Calculated properties

formula, space group, case, method, remark, result, experimental value
Li₂P₃, C2/m, -, r2SCAN, -, electron band mass 0.36 m0, -
Ga₂OY₄, P2₁/m, -, r2SCAN, -, magnetic polarization J 0.025 T; spin polarisation P(E_F) 24 %, -
MoO₃(100)/Cu₂ZnSiS₄(010) interface, -, -, r2SCAN+rVV10 with HSE06 band edges, -, valence-band offset (MoO₃ minus Cu₂ZnSiS₄) -2.86 eV; conduction-band offset (MoO₃ minus Cu₂ZnSiS₄) -2.36 eV, -
zinc-blende BeS, F-43m, (110) surface, r2SCAN+rVV10, -, surface ionization potential 6.74 eV, -
Br₆Na₃V (100), C2, film 6.7 angstroms in thickness, HSE06, -, net magnetic moment μ 0.20 μB per atom, -
RbTbSe2, R-3m, -, MS2, -, cell parameter a 4.213 Å; lattice parameter c 23.725 Å, "a = 4.22, c = 23.631 Å (153 K, diffraction)"
CrNiGe, Cmcm, "neutral Ni vacancy, 24-atom cell", LDA, -, "near-Fermi-level density of states (DOS, window half-width ≈ 0.4 eV) 0.662 states/eV per atom; total spin magnetic moment of the cell 0.000 μ_B; largest single-site spin moment (m_max) 2.712 μ_B", -
Hf₂O₅Ti, Pca2₁, -, r2SCAN+U, -, heat of formation -3.51 eV/atom, -
HgCdTe₂(100) [zincblende (110)]/SrTiO₃(110) interface, -, -, r2SCAN+rVV10 with HSE06 band edges, -, valence-band offset (HgCdTe₂ minus SrTiO₃) 2.41 eV; conduction-band offset (HgCdTe₂ minus SrTiO₃) -0.50 eV, -
Ca₂Ge₇O₁₆, P4̄b2, -, HSE06, -, calculated lowest direct bandgap 5.11 eV; mass density 4.65 g/cm³; decomposition energy (negative if stable) -15 meV/atom, "optical gap = 5.5 eV (powder, diffuse reflectance)"
As₃Ca₂HfPt₇, I4̄m2, -, r2SCAN, -, interband part of Im ε(ω) at a photon energy of 3 eV 13; interband part of Im ε(ω) at a photon energy of 5 eV 8.5, -
Tl2LaCeSe4, P2/m, -, r2SCAN+rVV10, -, VBM offset between the two spin channels 0.59 eV; absolute difference between majority- and minority-spin CBM energies 0.40 eV, -
BaLa₄Se₅, C2/m, -, r2SCAN+rVV10, -, elastic constant C46 -21.8 GPa, -
AgGa₉Sc₂, P4/mmm, -, r2SCAN, -, width of the hyperbolic frequency range 0.00 eV; absorptive part ε_2 of the interband dielectric function averaged from 800 to 2500 nm 73, -
CaMg₁₄O₁₆Ti, P4/mmm, -, r2SCAN+U shifted to the HSE06 gap, -, calculated absorption threshold measured from the band-gap energy 1.71 eV; optical absorption edge at 10 μm⁻¹ (direct transitions only) 4.23 eV; direct contribution to the absorption coefficient at 589 nm 0.015 per μm; ideal PCE at 0.5 μm absorber thickness (direct transitions only) 1.1 %, -
Sc2Te5O13, P-1, at 300 K, r2SCAN+rVV10, -, phonon thermal conductivity along the a axis 2.7 W/mK; κ_lat (b axis) 2.0 W/mK; lattice thermal conductivity along the c axis 1.7 W/mK, -
Ag2CdSiTe2Se2, C2, Te vacancy, HSE06, -, (0/2+) level relative to the valence band maximum 0.33 eV; (0/2+) level's depth below the conduction band minimum 1.00 eV; (-/0) level relative to the valence band maximum 0.97 eV; (-/0) level's depth below the conduction band minimum 0.36 eV; (2-/-) level relative to the valence band maximum 1.23 eV; (2-/-) level's depth below the conduction band minimum 0.10 eV, -
Pd₂SrZr, P4/mmm, -, PBEsol+SOC, -, "near-Fermi-level density of states (DOS, window half-width ≈ 0.2 eV) 0.664 states/eV per atom", -
Pb₅S₅SnTe, P3m1, -, rVV10, -, heat of formation -0.56 eV/atom, -
C14 Al₂Zr, -, -, r2SCAN, -, one-dimensional rms displacement of Zr atoms at 0 K 0.034 Å; one-dimensional rms displacement of Al atoms at 0 K 0.050 Å, -
Mo₂Nb₃Ta₂, R3̄m, -, r2SCAN, -, superconducting critical temperature T_c at μ* = 0.10 5.3 K; superconducting critical temperature T_c at μ* = 0.16 2.5 K, -
Nb₅Pt₄Ru, P4/mmm, -, r2SCAN, -, bulk modulus B 245 GPa, -
Ba₃Sr₅, Cmmm, -, r2SCAN, -, cohesive energy E_c 1.87 eV/atom; mass density 2.91 g/cm³, -
ZrO2, -, "(110) film, about 7 Å thick, with Hf for the outermost Zr", PBEsol, -, mean nearest-neighbour (NN) spacing 1.982 Å; thickness between the outermost atoms 5.859 Å; distance from a substituted site to the nearest host atom in the film 1.913 Å, -
Al₄Ba₂CuGa₃, P4̄m2, "neutral missing Cu atom, Cu-rich", r2SCAN, -, formation energy before relaxation 0.79 eV; change in total magnetic moment 0.0 μ_B, -
IrPS, P213, -, r2SCAN, signs depend on the cell's orientation, piezoelectric charge coefficient d14 0.8 pC/N, -
Bi₄O₁₂Ra₃, P4/mmm, -, PBEsol, -, bulk modulus B 105 GPa, -
As₂O₁₁Ti₃, C2/c, "neutral missing O atom, O-rich", HSE06, -, defect formation enthalpy ΔH_f 1.87 eV, -
BaIn₄Pd, Cmcm, -, r2SCAN, -, real part of the dielectric constant at a wavelength of 633 nm -15; imaginary part of the dielectric function at 633 nm 16, -
In₄Zn, I4/m, -, r2SCAN, -, zinc electric field gradient (V_zz) -0.82 ×10²¹ V/m²; zinc electric field gradient (EFG) asymmetry parameter 0.00; absolute value of eQV_zz/h at the zinc nucleus 2.43 MHz; highest nuclear quadrupole resonance frequency of zinc 0.730 MHz; indium electric field gradient (V_zz) 0.32 ×10²¹ V/m²; indium electric field gradient (EFG) asymmetry parameter 0.34, -
As₂Se₆Te, C2/m, 300 K, r2SCAN+rVV10, -, κ-weighted median phonon group velocity for transport along the most conductive direction 1.6 km s⁻¹; median relaxation time τ of the heat carriers in the direction of maximum thermal conductivity 8.9 ps, -
ScHf3, Pmm2, -, r2SCAN, -, D(E_F) 0.65 per eV per atom, -